| Crystal | Space group | Theory | Result | measured |
|---|---|---|---|---|
| CsCl-type nickel monoaluminide | - | r2SCAN meta-GGA | proportion of the positive part of the thermal expansion coefficient α at 300 K cancelled by phonons with Grüneisen parameter γ < 0, from the r2SCAN functional 0.00 %; direction-averaged CLTE at 300 K (full QHA with r2SCAN) 12.0 ppm/K; absolute deviation of the average CLTE at 300 K from 21 × 10⁻⁶/K, calculated with r²SCAN 9.6 ppm/K | linear thermal expansion coefficient 13.5 10⁻⁶/K (polycrystal, 293 to 473 K, push-rod dilatometry) |
| Al$_2$FeSc$_6$ | Fm$\bar{3}$m | r2SCAN meta-GGA | proportion of the positive part of the thermal expansion coefficient α at 300 K cancelled by phonons with Grüneisen parameter γ < 0, from the r2SCAN functional 2 %; direction-averaged CLTE at 300 K (full QHA with r2SCAN) 13.3 ppm/K; r2SCAN-estimated thermal pressure coefficient αK_T at high temperature 2.45 MPa/K | - |
| beta-manganese(II) sulfide | - | r2SCAN meta-GGA | proportion of the positive part of the thermal expansion coefficient α at 300 K cancelled by phonons with Grüneisen parameter γ < 0, from the r2SCAN functional 69 %; direction-averaged CLTE at 300 K (full QHA with r2SCAN) 2.6 ppm/K | - |
| ZrBe$_4$SrO$_7$ | P6$_3$mc | r2SCAN meta-GGA | proportion of the positive part of the thermal expansion coefficient α at 300 K cancelled by phonons with Grüneisen parameter γ < 0, from the r2SCAN functional 1 %; direction-averaged CLTE at 300 K (full QHA with r2SCAN) 6.1 ppm/K | - |